DFT results

Zr$_{2}$HfCa$_{3}$N$_{6}$ in C2/m, #12, for T = 600 K | r2SCAN meta-GGA | lattice thermal conductivity within one 100 nm grain (a) 2.7 W/(m K) | lattice thermal conductivity within one 100 nm grain (b) 4.5 W/(m K) | lattice thermal conductivity within one 100 nm grain (c) 2.6 W/(m K)
NaGe$_{6}$As$_{6}$ in C2/m, #12 | r2SCAN meta-GGA | bulk modulus 28 GPa
Sc2Ir2Ga in Immm | r2SCAN meta-GGA | interband ε2 (3 eV) 17 | interband ε2 (5 eV) 9.5
zinc-blende ZnSe in F$\bar{4}$3m, #216 | SCAN | volume 22.5 Å³ per atom [experiment: volume 22.76 Å³/atom (diffraction)]
ordered In$_{0.5}$Al$_{0.5}$P in P$\bar{4}$m2, #115, Mg$_\text{Al}$ center | r2SCAN, against HSE06's band edges | defect's acceptor level, above the valence-band top 0.07 eV | defect's deepest level, from the nearer band edge 0.07 eV
SrHfCuAs2 in I-4m2 | DFT (PBEsol) | bulk modulus 65 GPa
Sr$_{4}$AgLi$_{3}$As$_{4}$ in I$\bar{4}$2m, #121 | HSE06 hybrid DFT | density 4.538 g/cm³ | mean distance to the nearest neighbour 2.890 Å | lattice constant a 6.302 Å | lattice constant c 14.35 Å | mean distance from Li to its 4 nearest neighbours 2.739 Å | mean distance from Ag to its 4 nearest neighbours 2.787 Å
O-In-Ga-Zn glass (14.3 at.% In, 14.3 at.% Ga and 14.3 at.% Zn, balance O), F_{O}, site-averaged, EF − E_VBM = 0, reservoirs: F₂ molecules and O₂ molecules | HSE06 hybrid DFT (remark: this method failed its lab check; a learned potential made the glass; only 1 of 6 sites gave a value; the carrier often lies away from the defect) | formation energy (charge 0) -0.07 eV